Formula  Symmetry  System  lab value  Theory  Remark  Result
(02-21)-oriented rhombohedral Ca1 O6 Rh1 Sr3 surface  R-3c  top layer O, then SrCaO (out of SrCaO2) and O and, on the other side, top layer O (out of SrCaO2), then O and Sr  -  r²SCAN  -  avg. surface energy γ_s 1.32 J/m^2; mean tensile surface stress averaged over in-plane directions 0.4 N/m
cubic Ca6 Se8 Y1  Fm-3m  -  -  r²SCAN+rVV10  -  average volume per atom 27 Å³/atom
monoclinic Na2 Po5  C2/m  -  -  r²SCAN+rVV10  -  average atomic basin volume of sodium from Bader analysis 11.4 Å3; average atomic basin volume of polonium from Bader analysis 45.5 Å3
Ti3Co2Ag3  P-62m  -  -  GGA-PBEsol  -  lowest zone-center optical phonon frequency (negative if imaginary) 77.96 cm^-1
tetragonal Cu1 Pd2 Pt5  I4/mmm  -  -  r²SCAN  -  real part of the dielectric function at 633 nm -21; imaginary part of the relative permittivity at 633 nm 22
La2ZnAl3  Fmmm  -  -  r²SCAN  -  maximum ρλ over the transport axes 25.0 ×10⁻¹⁶ Ω m²
Ca2Si (001)/Sr3Ti2O7 (001) junction  -  -  -  r²SCAN+rVV10 with HSE06 band edges  -  hole barrier from Ca2Si into Sr3Ti2O7 3.42 eV; electron barrier from Sr3Ti2O7 into Ca2Si 0.64 eV
MgRhPd2B  P4/mmm  -  -  r²SCAN  -  R at λ = 450 nm 63 %; R at λ = 550 nm 67 %; R at λ = 633 nm 63 %; R at λ = 650 nm 62 %
MgNi2O3(O2)  Cmcm  -  -  r²SCAN+U  -  Ni 3d orbital occupancy per atom 8.1; occupied Ni 3d band centre relative to E_F -3.83 eV; O 2p orbital occupancy per atom 4.8; occupied O 2p band centre relative to E_F -4.18 eV
monoclinic Br2 Cs5 O1  C2  -  -  r²SCAN+rVV10  -  energy above the hull (EAH) 94 meV/atom; energy of cohesion 2.62 eV per atom; density 3.27 g/cm^3
monoclinic Au4 Hf1 Zn1  C2/m  -  -  r²SCAN  -  single-crystal elastic constant C46 -4.4 GPa
tetragonal Ge4 La2 Mg1 Rh3  P-4m2  -  -  r²SCAN  -  g(E_F) 0.59 per eV per atom
orthorhombic As3 Ga5 S3  Pmm2  -  -  r²SCANh  -  E_f -0.6 eV per atom
trigonal Ta2 V1  P-3m1  at the lattice parameters of VMo2  -  AM05  -  computed band-gap energy 0.0 eV
Ru5PtGa6  Immm  -  -  r²SCAN  -  Ru 4d orbital occupancy per atom 7.5; occupied Ru 4d band centre relative to E_F -2.02 eV; Pt 5d orbital occupancy per atom 8.9; occupied Pt 5d band centre relative to E_F -3.82 eV; Ga 4s orbital occupancy per atom 0.9; occupied Ga 4s band centre relative to E_F -7.58 eV
orthorhombic B20 Mo11 Nb4  Immm  -  -  r²SCAN  -  orbital-resolved DOS at E_F for Nb 4d (eV⁻¹ per Nb atom) 0.44; orbital-resolved DOS at E_F for Mo 4d (eV⁻¹ per Mo atom) 0.80; orbital-resolved DOS at E_F for B 2p (eV⁻¹ per B atom) 0.090
orthorhombic Ir2 S3  Pbcn  at 600 kelvin  -  r²SCAN  -  50% quantile of the κ_L-weighted phonon frequency distribution for a 100 nm grain size 92 cm^-1; 90% quantile of the κ_L-weighted phonon frequency distribution for a 100 nm grain size 149 cm^-1
orthorhombic Fr2 O4 Ta1 Tl1  Imm2  S_O (5-fold site), 25% S doping  -  HSE  doubtful  unit-cell parameter b 9.366 Å
Mg2TiO4  Pbam  -  Mg2TiO4 (Fd-3m): density = 3.52 g/cm³ (single crystal, synthetic octahedral crystals, specific gravity)  r²SCAN  -  energy above the hull (EAH) 67 meV/atom; energy of cohesion 5.88 eV per atom; density 3.74 g/cm^3
hexagonal As1 P1 Zr2  P63/mmc  -  -  GGA-PBEsol  -  smallest principal value of the phonon-limited resistivity tensor at 300 K 20.50 μΩ-cm; ρ_max/ρ_min over crystal directions 1.41; phonon-limited electrical resistivity at 77 K from the Ziman formula 2.74 μΩ-cm; phonon-limited (1/ρ)(dρ/dT) at T = 300 K 0.384 % per K; Drude scattering time τ at 300 K 25.2 fs; Drude plasma frequency ω_p from PBEsol 2.93 eV
orthorhombic Mg3 Mn1 Se4  Pmn21  -  -  r²SCAN+rVV10  -  average Mg vibrational frequency ω_av 248 cm^-1; average Mn vibrational frequency ω_av 162 cm^-1; average Se vibrational frequency ω_av 136 cm^-1
Pd6CuAg2  C2/m  -  -  r²SCAN  -  average atomic basin volume of palladium from Bader analysis 15.6 Å3; average atomic basin volume of copper from Bader analysis 11.3 Å3; average atomic basin volume of silver from Bader analysis 15.3 Å3
tetragonal Ga1 Mo1 Rh6  P4/mmm  -  -  r²SCAN  -  wavelength of the reflectance dip 720 nm; minimum reflectance of the dip 67 %
Fr2HgCl4  I4/mmm  -  -  r²SCAN+rVV10  -  bulk modulus 21 GPa
rhombohedral La1 Nd3 O6  R-3  -  -  r²SCAN  -  shortest Nd–O distance 2.33 Å; shortest La–O distance 2.39 Å
PbMn2Cl6  P-31m  +2% uniaxial strain along [0001]  -  r²SCAN+SOC  -  net magnetic moment μ 1.1 Bohr magnetons per atom
trigonal F6 Na2 Pt1  P321  -  -  r²SCAN  -  band gap E_g neglecting spin-orbit coupling (r2SCAN) 3.32 eV
rhombohedral Cu3 Ir1 Mg2  R-3m  -  -  LDA  -  average volume per atom 14 Å³/atom
hexagonal Mo1 Te2  P-6m2  -  Mo1 Te2 (2H, P63/mmc): refractive index = 4.84 (at 1550 nm, in the basal plane, spectroscopic ellipsometry), refractive index = 3.3 (at 1550 nm, along c, spectroscopic ellipsometry)  r²SCAN  -  ordinary refractive index 4.256; refractive index for light polarized along the c axis 2.653
Zn2GaAsO6  C2/c  holes  -  r²SCAN with spin–orbit coupling  -  S (600 K, doping 1e+18 cm⁻³) 846 uV/K; S (600 K, doping 1e+19 cm⁻³) 648 uV/K; S (600 K, doping 1e+20 cm⁻³) 450 uV/K; S (600 K, doping 1e+21 cm⁻³) 253 uV/K
WOF4  I4  -  -  r²SCAN and r²SCAN+rVV10  -  total (electronic + ionic) dielectric constant 5
Ba4SbTe2  I41/amd  -  -  r²SCAN+rVV10  -  Drude plasma energy ħΩ_p 0.67 eV; root-mean-square Fermi velocity 1.89 ×10⁵ m/s; ρ_0 × λ 215 ×10⁻¹⁶ Ω m²; minimum plasma frequency 0.64 eV; largest principal plasma frequency 0.73 eV; ρλ along the most favorable axis 185 ×10⁻¹⁶ Ω m²